We ran r2SCAN meta-GGA on ScTeCl [Cmcm, no. 63] and found that its maximum eigenvalue of the hole effective-mass tensor is 4.19 m0, its splitting between the top two valence bands at the VBM is 1.10 eV, its closest approach in energy of the next band to the lowest conduction band in the vicinity of the CBM is 0.04 eV, its minimum VB1–VB2 splitting over states near the VBM is 1.00 eV and its r²SCAN mean in-plane hole mass is 0.25 m0.
Measurements on Bi2Mg3 (P-3m1) find a = 4.654, c = 7.388 Å (synchrotron powder XRD) and a density of 5.945 g/cm³ (298 K). When alpha-Bi2Mg3 [P-3m1, no. 164] is calculated with DFT (PBEsol), the length of lattice vector a is 4.655 Å, the lattice parameter c is 7.333 Å, the density ρ is 5.924 g/cm^3 and the average nearest-neighbor distance is 2.956 Å.
We ran HSE06 hybrid DFT on Ga3SbP2 [Cc, no. 9] and found that its mean atomic volume is 23 Å3/atom.
We ran HSE06 hybrid DFT on SnGeOF2 [C2/m, no. 12] and found that its theoretical direct gap Eg^dir is 3.99 eV.
When Sr2PbO4 [Pbam] is calculated with r2SCAN meta-GGA, the density ρ is 6.75 g/cm^3, the E_compound − E_competing phases is -42 meV per atom and the cohesive energy (E_coh) is 4.79 eV atom⁻¹.
When AgMnSe2O6 [P21/c, no. 14] is calculated with r2SCAN meta-GGA, the density ρ is 5.28 g/cm^3, the E_compound − E_competing phases is 37 meV per atom and the cohesive energy (E_coh) is 3.86 eV atom⁻¹.
When MgV2Rh2 [I4/mmm] is calculated with DFT (PBEsol), the density ρ is 7.99 g/cm^3 and the DOS at the Fermi level is 0.73 per eV per atom.
We ran HSE06 defect energies in mass action on a 4H-SiC crystal grown at 2200 °C (anion share 1) with Al incorporated at 10^20.2 cm⁻³ and found that its log10 of the free hole concentration p in cm⁻³ is 19.21, its log10 of the compensating charge density in e/cm³ is 17.26 and its supersaturation Δμ is -0.0959 eV.
When a 2D sheet of Sn2GeSe6 [C2/m, no. 12] (1-layer-thick film) is calculated with r2SCAN+D3(BJ), the theoretical bandgap energy is 0.7 eV.
When RhTe6Br3 [R-3c] is calculated with r2SCAN+rVV10, the density ρ is 5.96 g/cm^3, the E_compound − E_competing phases is -45 meV per atom and the cohesive energy (E_coh) is 2.88 eV atom⁻¹.
We ran rev-vdW-DF2 on Hg3SiF6 [C2/m, no. 12] and found that its density ρ is 7.44 g/cm^3 and its E_compound − E_competing phases is -57 meV per atom.
We ran r2SCAN meta-GGA on Pd3Mg3GeSb2 [P3m1, no. 156] and found that its smallest eigenvalue of the plasma frequency tensor is 4.80 eV, its solar absorptivity of a planar surface is 29 %, its −ε1/ε2 at 633 nm is 3.08, its reflectance R at λ = 633 nm is 81 %, its visible light transmittance of a film 10 nm thick is 81 % and its reflectivity difference ΔR between polarisations at λ = 633 nm is 3 points.
Experiment gives CaS (Fm-3m) a smallest direct gap of 5.34 eV (NaCl type, single crystal, 2 K, direct gap at X point). When rock-salt CaS is calculated with HSE06 hybrid DFT, the theoretical direct gap Eg,dir is 4.356 eV.
When Tl2Ba3Se4 [P-3m1] is calculated with r2SCAN+rVV10, the mean atomic volume is 35 Å3/atom.
When β-tin Ge [I41/amd, no. 141] is calculated with DFT (PBEsol), the lowest Γ-point phonon frequency excluding acoustic modes (imaginary reported as negative) is 71.61 cm-1.
Experimentally, unstrained NaCl (halite, Fm-3m) has a static permittivity of 5.9 (at 1 MHz). When NaCl (sodium chloride) (constrained to the NaBr lattice) is calculated with DFT (PBEsol), the static dielectric constant κ is 12.
We ran DFT (PBEsol) on a neutral vacancy on the Al sublattice (V_Al) (3-fold site) in Al2Ga2N3As [Pm, no. 6] (32-atom simulation cell, with respect to the elemental phases) and found that its formation energy E_f is 2.9 eV.
We ran r2SCAN meta-GGA on KCuSe (potassium copper selenide) [I4/m, no. 87] and found that its net magnetic moment μ is 0.0 μB per atom.
We ran HSEsol on K2NaInAs2 (potassium sodium indium arsenide) [Ibam, no. 72] and found that its formation enthalpy is -0.6 eV atom⁻¹.
When K3La3Sb4 [I-43d] is calculated with r2SCAN+rVV10, the net magnetic moment μ is 0.0 μB per atom.
When a solid solution of 25% GaSe in GaS, doped to 10^16.6 cm⁻³ with Zn and to 10^16 cm⁻³ with O (growth at 575 °C, anion share 1) is calculated with r2SCAN, the log10 of the free hole concentration p in cm⁻³ is 15.10, the log10 of the compensating charge density in e/cm³ is 12.22 and the supersaturation Δμ is 0.114 eV.
We ran MACE-MPA-0 (machine-learned potential) on a 2D sheet of PtSSe [P21/m, no. 11] (1-layer-thick film) (remark: doubtful: it includes the strain energy of another functional's geometry) and found that its formation enthalpy is -0.3 eV atom⁻¹.
We ran DFT (PBE) on intermetallic Mn2NiPd [Pmmm, no. 47] (constrained to the Mn2PtPd lattice) and found that its DOS within ~0.4 eV of EF is 0.635 states/eV per atom and its maximum site-projected spin moment is 3.690 Bohr magnetons.
When Mg2PtGa [P63/mmc] is calculated with r2SCAN, from the optical spectrum, the intraband plasma frequency is 5.59 eV.
When Zr2Ir2SbAs [P-4m2] is calculated with HSE06 hybrid DFT, the theoretical bandgap energy is 1.6 eV.
We ran DFT (PBEsol) on Zn2SSe [P3m1] (at 1 GPa) (remark: without LO-TO splitting) and found that its maximum zone-center phonon frequency (no LO-TO splitting) is 308 cm-1.
When CaVSiO5 [C2/c] is calculated with r2SCAN+U, the density ρ is 3.68 g/cm^3 and the E_compound − E_competing phases is -13 meV per atom.
When intermetallic Sc2FeRu [I4/mmm, no. 139] is calculated with r2SCAN meta-GGA, the net magnetic moment μ is 0.0 μB per atom.
Measurements on Ta0.5W0.5B (alloy, Cmcm) find a bulk modulus of 337 GPa (radial X-ray diffraction in a diamond-anvil cell). We ran DFT (PBE) on TaWB2 (tantalum tungsten boride) [Amm2, no. 38] and found that its bulk modulus is 314 GPa.
As measured, Pt (Fm-3m) at ambient pressure has a Young's modulus of 167 GPa (polycrystal, drawn), a C44 of 73.4 GPa (single crystal, 300 K, inelastic X-ray scattering) and a Poisson's ratio of 0.39. As measured, Pt (fcc, Fm-3m) at ambient pressure has a shear modulus of 61 GPa, a C11 of 346.7 GPa (298 K) and a C12 of 250.7 GPa (298 K). We ran PET-OMAD-S (machine-learned potential) on Pt [Fm-3m] (at 2.5 GPa) and found that its shear modulus (VRH average) is 43.00 GPa, its VRH Young's modulus is 122.7 GPa, its elastic constant C11 is 313.6 GPa, its elastic constant C12 is 261.2 GPa, its elastic constant C44 is 59.95 GPa and its VRH Poisson's ratio is 0.427.
When Fr2PoO3 [P21/c] is calculated with an optimally tuned hybrid with spin-orbit coupling, the theoretical bandgap energy is 5.2 eV.
When K3NaB3N3 [P3] (compare: mixture) is calculated with DFT-LDA, the V0 (LDA) is 28.25 Å3/atom and the LDA formation energy is -0.861 eV atom⁻¹.